Computed values

r2SCAN+D4 run on Zn(NO3)2·2H2O in P21/c finished: shear modulus μ = 17 GPa, modulus of elasticity = 43 GPa
r²SCAN run on La2PdIn in P4/mmm finished: compression modulus = 59 GPa
PBEsol run on BaMgAg in P4/nmm finished: near-Fermi-level density of states (DOS, window half-width ≈ 0.2 eV) = 0.825 states/eV per atom, GH = 6.70 GPa, polycrystalline Young's modulus (Hill) = 18.44 GPa, stiffness matrix element C11 = 33.96 GPa, stiffness matrix element C12 = 23.06 GPa, stiffness matrix element C13 = 22.61 GPa
HSE06 run on VRh3 in Pm-3m finished: average volume per atom = 13.2 A^3/atom [measured: volume 13.55 Å³/atom (diffraction)]
r2SCAN+U+rVV10 run on RaFeBr4 in I4122 finished: energy above the ground-state hull = 91 meV per atom, ρ_calc = 4.25 g/cm^3, ΔEf with SOC = -1.578 eV/atom
r²SCAN run on MgAg6Zn6 in Immm finished: ε2^inter(3 eV) = 7.4, ε2^inter(5 eV) = 3.1
r²SCAN run on Hf2In3 in P4/m finished: In–In nearest-neighbor distance = 2.96 angstrom, minimum hafnium–indium bond distance d_min = 2.97 angstrom
r2SCAN+rVV10 run on 2H-MoSe2 finished: exfoliation energy = 23.1 meV/Å²